First-principles data

Lu2NiZnO6 (C2/m)
functional: PET-OMat-S (machine-learned potential)
volume per atom: 10.8 A^3/atom

ZrIrAs (P-43m)
functional: r2SCAN+SOC
volume per atom: 20.0 A^3/atom

Li4CrPo3O12 (P2)
functional: DFT-r2SCAN
volume per atom: 11.8 A^3/atom

BiThNTe2 (P4/nmm)
functional: r2SCAN+rVV10
volume per atom: 28.8 A^3/atom

SiAs9 (C2/m)
functional: DFT-r2SCAN
volume per atom: 54.5 A^3/atom

Tl3CuF6 (R-3m)
functional: DFT-r2SCAN
volume per atom: 17.7 A^3/atom

YCuOTe (P4/nmm)
functional: DFT-r2SCAN
volume per atom: 18.6 A^3/atom

Ca2SnTe3 (P-3m1)
functional: DFT-r2SCAN
volume per atom: 32.8 A^3/atom

CsPd2As2 (Cmcm)
functional: DFT-r2SCAN
volume per atom: 26.7 A^3/atom

K2Au2SnS4 (P-1)
functional: DFT-PBE
volume per atom: 29.5 A^3/atom
experimental value: volume 26.85 Å³/atom (diffraction)

Ca2Nb2O7 (C2/m)
functional: DFT-r2SCAN
volume per atom: 16.0 A^3/atom
experimental value: Ca2Nb2O7 (Pna21): volume 12.72 Å³/atom (diffraction)

HfTiPd6 (P4/mmm)
functional: DFT-r2SCAN
volume per atom: 15.3 A^3/atom

Ba4CuSb3O12 (Im-3m)
functional: DFT-r2SCAN
volume per atom: 14.1 A^3/atom

TmCd3 (Cmcm)
functional: DFT-r2SCAN
volume per atom: 22.6 A^3/atom
experimental value: volume 22.60 Å³/atom (diffraction)

Sc6CoGa2 (P-62m)
functional: DFT-r2SCAN
volume per atom: 20.4 A^3/atom

ZrCrPt6 (P4/mmm)
functional: DFT-r2SCAN
volume per atom: 15.6 A^3/atom

Rb3Y2ScS6 (C2/m)
functional: r2SCAN+rVV10
volume per atom: 26.0 A^3/atom

C5H7ClN2NiO4 (Pna21)
functional: r2SCAN+rVV10
volume per atom: 10.5 A^3/atom
experimental value: volume 11.03 Å³/atom (293 K, diffraction)

HgZn2S2Te (P3m1)
functional: SG4
volume per atom: 23.9 A^3/atom

C26H36Cd2N2Se6 (P-1)
functional: r2SCAN+rVV10
volume per atom: 11.4 A^3/atom

C10H5ClF2N2OS (P-1)
functional: r2SCAN+rVV10
volume per atom: 11.4 A^3/atom
experimental value: volume 12.41 Å³/atom (296 K, diffraction)

Zr3S4Se2 (C2/m)
functional: rVV10
volume per atom: 24.2 A^3/atom

Ti2InC (R3m)
functional: DFT-r2SCAN
volume per atom: 15.0 A^3/atom

ZnSnSbBi (R3m)
functional: PET-OMat-S (machine-learned potential)
volume per atom: 34.6 A^3/atom

CsCl-type RuAl, under uniaxial strain of -3.6% in the [001] direction
functional: PET-OMAD-S (machine-learned potential)
volume per atom: 13.0 A^3/atom
experimental value: unstrained RuAl (Pm-3m): volume 13.39 Å³/atom (diffraction)

Sr2Pd2Bi3 (Cmcm)
functional: r2SCAN+rVV10
volume per atom: 27.5 A^3/atom

BaAg2Se2 (C2/m)
functional: r2SCAN+rVV10
volume per atom: 26.1 A^3/atom

Sc3HfN4 (Pm-3m)
functional: DFT-PBEsol
volume per atom: 11.1 A^3/atom

NbW4 (I4/m)
functional: DFT-r2SCAN
volume per atom: 16.2 A^3/atom

C7H5NO4 (P-1)
functional: r2SCAN+rVV10
volume per atom: 9.5 A^3/atom
experimental value: volume 10.42 Å³/atom (298 K, diffraction)

AuGeP2 (I-42d)
functional: DFT-PBEsol
volume per atom: 20.5 A^3/atom

Bi7Ru3O18 (Cm)
functional: DFT-r2SCAN
volume per atom: 13.9 A^3/atom